DFT results

Calculations on Co$_3$Rh$_2$ (No. 12) with r2SCAN meta-GGA yield a rhodium electric field gradient (V$_{zz}$) of -1.56 ×10²¹ V/m² and a η$_Q$(Rh) of 0.06.

Calculations on YNiZnSi2 (I-4m2) with r2SCAN meta-GGA yield a reflectance trough wavelength of 550 nm and a R$_{min}$ at the reflectivity dip of 43 %.

Calculations on Ca6AgAl (I4/mmm) with r2SCAN meta-GGA yield a reflectivity at 450 nm of 43 %, a reflectivity at 550 nm of 68 %, a reflectivity at 633 nm of 76 % and a reflectivity at 650 nm of 77 %.

With r2SCAN meta-GGA, we obtain for CdZrF$_6$ (No. 225) an energy above hull (E$_{hull}$) of 37 meV atom⁻¹, a cohesion energy of 4.94 eV per atom and a density of 3.48 g/cm3.

With HSE06 hybrid DFT, we obtain for Ga$_5$As$_3$S$_3$ (No. 25) a calculated E$_g$^dir of 1.71 eV and a calculated E$_g$^SOC of 1.70 eV.

With r2SCAN+rVV10, we obtain for BaAu$_2$SnBi (No. 11) a mean Bader basin volume V$_{Bader}$ of Ba of 27.4 Å3, a mean Bader basin volume V$_{Bader}$ of Au of 27.8 Å3, a mean Bader basin volume V$_{Bader}$ of Sn of 23.2 Å3 and a mean Bader basin volume V$_{Bader}$ of Bi of 29.5 Å3.

With r2SCAN shifted to the HSE06 gap, we obtain for Ti$_3$Sb$_2$(PO$_4$)$_6$ (No. 146) a zero-frequency electronic refractive index of 1.87, a high-frequency dielectric constant ε$_∞$ of 3.48, an index of refraction at 589 nm of 1.92, a double refraction at long wavelengths of 0.020, a double refraction for 589 nm light of 0.026 and an Abbe number of 22.

With HSE06 hybrid DFT, we obtain for W replacing Ta in TaCaNO2 (I4/mcm) (site fraction 1/8) (remark: doubtful: a missing or small moment may come from starting with too little spin, or none) a calculated largest spacing between adjacent energy levels near the Fermi level of 1.838 eV, a total spin magnetic moment of the cell of 0.000 μ_B and a largest single-site spin moment (m$_{max}$) of 0.000 μ_B. In experiments on undoped TaCaNO2 (orthorhombic perovskite, Pnma), the band gap is 2.4 eV (powder, diffuse reflectance).

With r2SCAN+rVV10, we obtain for Ba2ScAu3Sb4 (P-4m2) a K of 64.7 GPa.

Calculations on Ba2SnO4 (Pbam) with MACE-MPA-0 (machine-learned potential) yield an atomic volume of 17.7 Å^3/atom. Measurements on Ba2SnO4 (I4/mmm) find a volume of 16.17 Å³/atom (diffraction).

With r2SCAN meta-GGA, we obtain for FeRuAl$_2$ (No. 123) a PDOS(E$_F$) of iron 3d orbitals per eV per atom of Fe of 1.06, a PDOS(E$_F$) of ruthenium 4d orbitals per eV per atom of Ru of 0.42 and a PDOS(E$_F$) of aluminum 3p orbitals per eV per atom of Al of 0.11.

Calculations on Mg$_3$WN$_4$ (No. 31) with r2SCAN+rVV10 yield a rigidity modulus of 61 GPa and a Young modulus of 158 GPa.

With r2SCAN meta-GGA, we obtain for TiNiP2 (P4/nmm) an interband part of Im ε(ω) at a photon energy of 0.5 eV of 62, an interband part of Im ε(ω) at a photon energy of 0.75 eV of 42, an interband part of Im ε(ω) at a photon energy of 1 eV of 39, an interband part of Im ε(ω) at a photon energy of 1.25 eV of 40, an interband part of Im ε(ω) at a photon energy of 1.5 eV of 37 and an interband part of Im ε(ω) at a photon energy of 2 eV of 28.

With BEEF-vdW, we obtain for Pd4Cu (Fmmm) a near-Fermi-level density of states (DOS, window half-width ≈ 0.4 eV) of 1.527 states/eV per atom.

With r2SCAN meta-GGA, we obtain for Y$_4$MnIn (No. 12) a PDOS(E$_F$) of yttrium 4d orbitals per eV per atom of Y of 0.73, a PDOS(E$_F$) of manganese 3d orbitals per eV per atom of Mn of 0.54, a PDOS(E$_F$) of indium 5s orbitals per eV per atom of In of 0.019 and a PDOS(E$_F$) of indium 5p orbitals per eV per atom of In of 0.37.

With r2SCAN+rVV10 shifted to the HSE06 gap, we obtain for Sr2LaPaP4 (P2/m) a calculated absorption threshold measured from the band-gap energy of 0.28 eV, a direct-transition absorption onset at α = 10 × 10⁴ cm⁻¹ of 1.52 eV, an absorption coefficient at 589 nm from direct transitions of 33 per μm and a photovoltaic efficiency limit of a 0.5 μm film from direct optical transitions of 19.5 %.

Calculations on La$_4$GeSb$_2$Te (No. 10) with r2SCAN+rVV10 yield a rigidity modulus of 32.9 GPa, a Young modulus of 82.9 GPa, a Poisson's coefficient ν of 0.26, a density of 6.18 g/cm3, a K of 58.0 GPa and a universal anisotropy index A^U of 1.6.

Calculations on TaVWRu (No. 99) with DFT (PBEsol) yield an atomic volume of 14.9 Å^3/atom.

Calculations on TlNpSn2Cl8 (P-1) with r2SCAN+rVV10 yield an atomic volume of 30.6 Å^3/atom.

With HSEsol, we obtain for Ru$_2$TiSi (No. 225) an atomic volume of 12.8 Å^3/atom.

With r2SCAN meta-GGA, we obtain for H on O's site in amorphous Ta2O5 (mean over sites) (remark: the same calculation in HSE06 failed its lab check; a learned potential made the glass) a (+/0) defect level above the top of the valence band of 3.59 eV, a (0/−) defect level above the top of the valence band of 3.65 eV and a (+/−) defect level above the top of the valence band of 3.62 eV.

With r2SCAN meta-GGA, we obtain for Ca2Pd2Zn (C2/c) a 400–700 nm absorption cross section per volume of a sphere in water in the small-particle limit of 29 μm²/μm³ and a 700–1350 nm absorption cross section per volume of a sphere in water in the small-particle limit of 6.3 μm²/μm³.

With r2SCAN meta-GGA, we obtain for Ca2InSbN (P4/mmm) a n(In 5s) per atom summed over filled states of 1.4, an indium 5s band centre (filled states only, Fermi level at zero) of -5.25 eV, a n(In 5p) per atom summed over filled states of 1.5, an indium 5p band centre (filled states only, Fermi level at zero) of -3.83 eV, a n(Sb 5s) per atom summed over filled states of 1.7 and an antimony 5s band centre (filled states only, Fermi level at zero) of -9.59 eV.

Calculations on LiPtAsO$_5$ (No. 2) with r2SCAN meta-GGA yield a density of 6.70 g/cm3, a signed distance to the hull of all other phases (positive above) of 41 meV atom⁻¹ and a cohesion energy of 4.31 eV per atom.

With DFT-LDA, we obtain for TaW$_2$Mo (No. 216) an E$_{form}$ of -0.12 eV per atom.

With PBEsol+DMFT, we obtain for CoRhAs$_2$ (No. 31) a calculated band gap E$_g$ of 0.00 eV.

Calculations on a (21-31) slab of Ga$_3$O$_3$N (No. 176) with r2SCAN meta-GGA yield an E$_{surf}$ of 1.18 J/m².

With r2SCAN meta-GGA, we obtain for Sc$_2$GaGe$_2$ (No. 71) a plasma energy of 4.50 eV, a r.m.s. Fermi speed of 5.69 ×10⁵ m/s, a λ × ρ$_0$ of 14.7 ×10⁻¹⁶ Ω m², a lowest Drude plasma frequency of 3.14 eV, a Drude plasma energy (maximum over directions) of 5.61 eV and a figure of merit ρλ along the optimal transport axis of 10.7 ×10⁻¹⁶ Ω m².

Calculations on Fe3Si (Fm-3m) with vdW-DF-cx yield an E$_{form}$ of -0.35 eV per atom. Measurements on it find a formation enthalpy of -93.8 kJ/mol (298 K).

With r2SCAN+rVV10, we obtain for RuPtSb$_6$ (No. 12) a n(Sb 5p) per atom summed over filled states of 3.2 and an antimony 5p band centre (filled states only, Fermi level at zero) of -3.51 eV.

With r2SCAN meta-GGA, we obtain for Sc$_4$CoRh$_2$ (No. 166) a n(Sc 3d) per atom summed over filled states of 1.8, a scandium 3d band centre (filled states only, Fermi level at zero) of -1.86 eV, a n(Co 3d) per atom summed over filled states of 7.9, a cobalt 3d band centre (filled states only, Fermi level at zero) of -1.57 eV, a n(Rh 4d) per atom summed over filled states of 8.5 and a rhodium 4d band centre (filled states only, Fermi level at zero) of -2.77 eV.

Calculations on itsiite (Ba$_2$CaSi$_4$B$_2$O$_{14}$) with r2SCAN meta-GGA yield a percent expansion of the a axis for 1% volume expansion of 0.28 and a Δc/c$_0$ in percent at a ΔV/V$_0$ of 1% of 0.44.